Calculated properties

[r2SCAN] BaNiZrS3 in Cmcm: elastic stiffness constant C11 = 159 GPa, elastic stiffness constant C12 = 48.8 GPa, elastic stiffness constant C13 = 28.7 GPa, elastic stiffness constant C22 = 115 GPa, elastic stiffness constant C23 = 46.2 GPa, elastic stiffness constant C33 = 183 GPa
[r²SCAN shifted to the HSE06 gap] trigonal NaAcFeH₆ in P3m1: index of refraction at 589 nm for light polarized perpendicular to the c-axis = 2.24, refractive index at 589 nm for light polarized along c = 2.16
[r2SCAN] Ag2Zn in P-62m: formation energy per atom = -0.04 eV/atom
[r2SCAN] monoclinic RuAl₂Sn₄ in C2: mean atomic volume = 26.1 Å³ per atom
[r²SCAN+rVV10 with HSE06 band edges] cubic Mg₃ZnTe₄ in P-43m, nitrogen-for-tellurium substitution (N_Te) (remark: further charges may be stable): zero-phonon transition energy for electron capture by the q = 0 defect = 2.42 eV
[r²SCAN+U] A-site-ordered perovskite NdCu₃Fe₄O₁₂: M_tot (excl. 4f) = 0.00 μB per formula unit
[r2SCAN] tetragonal SrRhIrGa₂ in I-4m2: Fermi-level DOS including spin-orbit effects = 0.22 per eV per atom
[r²SCAN+rVV10] GaS in R3m: elastic stiffness constant C11 = 125 GPa, elastic stiffness constant C12 = 32.9 GPa, elastic stiffness constant C13 = 10.5 GPa, elastic stiffness constant C33 = 34.4 GPa, elastic stiffness constant C44 = 10.9 GPa, elastic stiffness constant C14 = 2.9 GPa
[r2SCAN] ZrNi2Si2 in I4/mmm, +0.75% uniaxial strain along [001]: mean atomic volume = 13.6 Å³ per atom; vs expt.: unstrained ZrNi2Si2 (I4/mmm): volume 13.61 Å³/atom (diffraction)
[PET-MAD-S 1.6+D3(BJ) (machine-learned potential)] tetragonal SrAuTeF in P4/nmm (remark: without LO-TO splitting): highest Γ-point phonon frequency = 264 cm^-1
[HSE06 with spin–orbit coupling] Tc2P3 in C2/m: undoped electrical conductivity over relaxation time along the third principal axis at 300 K = 69 ×10¹⁸ per Ω m s, undoped electrical conductivity over relaxation time along the third principal axis at 600 K = 69 ×10¹⁸ per Ω m s, undoped electrical conductivity over relaxation time along the third principal axis at 900 K = 71 ×10¹⁸ per Ω m s
[r2SCAN] SrPtSn2 in Immm: ρλ along the worst axis = 57.8 ×10⁻¹⁶ Ω m²
[r2SCAN] orthorhombic LuAsSe in Pnma (remark: metallic, and in good metals electrons carry most of the heat): bulk-to-shear modulus ratio = 1.52, longitudinal wave velocity = 4.27 km/s, v_t = 2.53 km/s, average speed of sound = 2.80 km/s, Debye characteristic temperature = 301 K, κ_L,min = 0.68 W m-1 K-1
[r²SCAN+rVV10] orthorhombic Ba₂CdS₃ in Pnma: average Bader volume per Ba atom = 26.8 Å3, average Bader volume per Cd atom = 19.0 Å3, average Bader volume per S atom = 31.5 Å3
[r²SCAN+rVV10 with HSE06 band edges] Fm-3m SrF2(111) on Fm-3m YN(100): barrier height for holes going from SrF₂ to YN = -6.02 eV, barrier height for electrons going from YN to SrF₂ = 1.98 eV
[r²SCAN+rVV10] monoclinic GaPoBr in P2₁/c, self-trapped electron (remark: no self-trapped carrier was found): self-trapping energy E_ST = 0.00 eV